| formula | symmetry | case | theory | volume per atom [Å³/atom] | expt. |
|---|---|---|---|---|---|
| CuCo2O3 (copper cobalt oxide) | P-3m1, No. 164 | - | r2SCAN+U | 10 | - |
| RbPaSe3 (rubidium protactinium selenide) | P6_3/mmc, No. 194 | - | r2SCAN+rVV10 | 34 | - |
| Hf3Na2BS4 | R-3m, No. 166 | - | DFT-r2SCAN | 18 | - |
| Ga3As2SCl | Pmn2_1, No. 31 | - | vdW-DF3-opt2 | 24 | - |
| B2NAs | P-4m2 | +1.5% uniaxial strain along [110] | DFT-PBE | 10 | - |
| Si4BiAs5 | Cm, No. 8 | - | r2SCAN+rVV10 | 25 | - |
| Cu3Au-type Zn3Ti | - | - | PET-OMAD-S (machine-learned potential) | 14 | volume = 15.20 Å³/atom (diffraction) |
| Rb2KBiF6 (rubidium potassium bismuth fluoride) | Fm-3m, No. 225 | - | DFT-r2SCAN | 21 | volume = 20.56 Å³/atom (diffraction) |